According to HSE, MgTaCu4 (F-43m) has a computed band gap of 0.00 eV.
At the HSE level, CdSrRb₂P₂ (Pmc2₁) shows a computed band gap of 1.26 eV.
According to HSE, CdCuAgSiTe₄ (I4̄) has a computed band gap of 1.17 eV.
At the r²SCAN+U level, double perovskite La2CuIrO6 (P-1) shows a computed band gap of 0.00 eV.
At the HSE level, WPtS3Se (P3m1) shows a computed band gap of 0.00 eV.
According to LDA, CrCu₂S₄ (I4̄2m) has a computed band gap of 0.22 eV.
At the HISS level, LiO (C2/m) shows a computed band gap of 6.42 eV. Measurements on LiO (P63/mmc) find an optical gap of 3.0 eV (powder, 295 K, UV/Vis diffuse reflectance).
At the HSE level, RuHfSi (Pnma) shows a computed band gap of 0.00 eV.